Calculated properties

| compound | space group | case | theory | remark | result | measured |
|---|---|---|---|---|---|---|
| SrPbTi2O6 | P4/mmm | at a pressure of 6 GPa | DFT (r2SCAN) | - | calculated band gap 2.4 eV | Pb0.5Sr0.5TiO3 (alloy): optical gap = 3.55 eV (film) |
| ScCrF5 | C2/c | - | r²SCAN+U | - | net moment 0.0 μB/atom | - |
| Ta2Mo2O11 | R-3m | sheet, 1 layer | PBE+D3(BJ) | - | cleavage energy 0.5 J/m2 | - |
| alpha-Ga | - | +1.8% shear, axes [010] and [001] | DFT (PBEsol) | - | mean distance to the nearest neighbour 2.482 Å; shortest distance from Ga to its first shell of neighbours 2.476 Å; longest distance from Ga to its first shell of neighbours 2.775 Å | - |
| SrPbO3 | R-3 | - | a calculation of effective masses (r²SCAN on HSE06's structure, without spin-orbit coupling) | - | mean hole mass 4.22 mₑ; density-of-states mass of the electrons 0.39 mₑ; electron mass in the lightest direction 0.37 mₑ; electron mass in the heaviest direction 0.49 mₑ; electrons' distance to the next band at their edge 2.71 eV; density-of-states mass of the holes 15.64 mₑ | - |
| LiCd2P2 | I4/mmm | - | r²SCAN+rVV10 | - | energy of formation 0.0 eV/atom | - |
| Na2Pt3S4 | R-3m | - | hybrid DFT (HSE06) | - | calculated band gap 2.3 eV | - |
| Li2MgCl4 | Pc | - | DFT (r2SCAN) | - | volume 24 Å³/atom | - |
| RbPb2Br5 | I4/mcm | - | r²SCAN+rVV10 | without LO-TO splitting | top optical phonon 147 cm-1 | - |
| ScCrC2 | P6_3/mmc | - | DFT (r2SCAN) | - | shear modulus 139 GPa; Young's modulus 334 GPa | - |
| spinel CdCr2S4 | Fd-3m | - | r²SCAN+rVV10 | - | net moment 0.9 μB/atom | saturation moment per atom = 0.8571 μB |
| RbMoOCl5 | Imm2 | - | r²SCAN+rVV10 | - | energy of formation -1.5 eV/atom | - |
| CdAlGaS4 | I-4 | - | DFT (PBEsol) | - | bulk modulus 41 GPa | - |
| SrCaMg2Si2 | Pmn2_1 | - | DFT (r2SCAN) | - | density 2.68 g/cm³; energy above competing phases 15 meV/atom; cohesive energy 3.25 eV/atom | - |
| Al | R-3m | - | DFT (LDA) | - | density of states within about 0.4 eV of the Fermi level 0.243 states/eV per atom | - |
| CoNiCu2 | P4mm | - | PET-OMat-S (machine-learned potential) | - | bulk modulus 166 GPa | - |
| GaPN2 | P2_1 | - | AMSET (r²SCAN's bands fitted to HSE06's, with spin-orbit coupling) | - | share of polar phonons in the pure crystal's scattering of holes at 300 K 87 % | - |
| Na3LiH4 | Pm-3m | - | DFT (PBEsol) | - | mean electronic relative permittivity 3.411; long-wavelength refractive index (mean over directions) 1.847; birefringence (extraordinary less ordinary index) 0.000 | - |
| RuOs3Al8 | Immm | - | DFT (PBEsol) | - | shear modulus (Hill average) 145.1 GPa; Young's modulus (Hill average) 349.4 GPa; highest zone-centre vibration of the computed cell 462.8 cm⁻¹; energy of mixing from OsAl2 and RuAl2 in the I4/mmm structure -0.485 meV/atom; Poisson's ratio (Hill average) 0.204; longitudinal speed of sound in a polycrystal 6.610 km/s | - |
| KNi4As2 | R-3m | - | DFT (r2SCAN) | - | density 6.11 g/cm³; cohesive energy 3.91 eV/atom; states at Fermi level 0.87 per eV per atom | - |
| B2 RuAl | Pm-3m | - | DFT (r2SCAN) | - | volume 13 Å³/atom | volume = 13.39 Å³/atom (diffraction) |
| TiTaGe2 | P4/mmm | - | LAK | doubtful | mean Fermi velocity 4.544 10⁵ m/s | - |
| MoO3-II | - | - | hybrid DFT (HSE06) | - | calculated least direct gap 4.29 eV | MoO3 (orthorhombic alpha-MoO3, Pnma): smallest direct gap = 3.2 eV (nanostructure, diffuse reflectance spectroscopy) |
| Sr7Cl2F12 | P-6 | - | DFT (r2SCAN) | - | density 4.48 g/cm³; energy above competing phases 9 meV/atom; cohesive energy 5.28 eV/atom | - |